First-principles data

According to r2SCAN+rVV10, Cs2Pb2O3 (I213) has a theoretical density of 6.63 g/cm3, an energy relative to the most stable decomposition products of -48 meV atom⁻¹ and a cohesive energy of 3.76 eV per atom.

At the r2SCAN+U+rVV10 level, monoclinic TiCl$_{3}$ (titanium trichloride) (#12) shows a cell volume per atom of 24 A^3/atom. Experimentally, it has a volume of 23.39 Å³/atom (diffraction).

According to DFT (r2SCAN), tetragonal LaCaLi$_{2}$F$_{8}$ (#82) has a magnetic moment of 0.1 Bohr magnetons per atom.

At the DFT (r2SCAN) level, CaAuCu4 (F-43m) shows a heat of formation of -0.2 eV per atom.